ZnInGaTe4 (I-4) | DFT-PBEsol | compression modulus: 33 GPa
Pt2CuGa (I4/mmm) | DFT-PBEsol | compression modulus: 221 GPa
Sc9Zr4Re23 (P31m) | DFT (r2SCAN) | compression modulus: 233 GPa
CoAl (P213) | DFT (r2SCAN) | compression modulus: 182 GPa; vs measured: CoAl (Pm-3m): bulk modulus 162 GPa
La3Co2Ni4 (C2/m) | DFT (r2SCAN) | compression modulus: 87 GPa
BaSr3Mn4O12 (P-6m2) | r2SCAN+U | compression modulus: 136 GPa
Ti4Nb2CdB10O2 (P-6m2) | DFT (r2SCAN) | compression modulus: 176 GPa
TaNbSi (Fmmm) | DFT (r2SCAN) | compression modulus: 215 GPa